DFT results

With HSEsol, we obtain for CdSiO3 in P21/c (-2% uniaxial strain along [010]) a calculated direct band gap of 4.331 eV. When unstrained CdSiO3 (P21/c) is measured, the band gap is 5.1 eV (powder, 10 K, synchrotron UV-VUV luminescence excitation edge).
With r2SCANh, we obtain for monoclinic MgGaTlSe2Te2 in C2, monoclinic (+4.5% shear strain between [001] and [010]) a calculated direct band gap of 1.336 eV.
Calculations on rhombohedral ordered AlAs0.75Sb0.25 in R3m, rhombohedral (-2% uniaxial strain along [0001]) with DFT (PBEsol) yield a calculated direct band gap of 0.731 eV.
With DD-RSH-CAM, we obtain for scheelite-type SrMoO4 in I4_1/a, tetragonal (+4.5% biaxial strain in the (100) plane) a calculated direct band gap of 7.102 eV.
Calculations on a freestanding sheet of GaSe (two layers, parallel, Se over a deeper Se) with HSEsol yield a calculated direct band gap of 2.214 eV.
With DD-PBE0, we obtain for RbNaIn2Br4 in P2/m (on the lattice of KNaIn2Br4) a calculated direct band gap of 3.687 eV.
With PBEsol0, we obtain for rhombohedral ordered GaP0.125As0.75Sb0.125 in R3m, rhombohedral (on the lattice of Al8PAs6Sb) a calculated direct band gap of 0.982 eV.
Calculations on tetragonal CuAgCl2 in P-4m2, tetragonal with hybrid DFT (HSE06) yield a calculated direct band gap of 1.977 eV.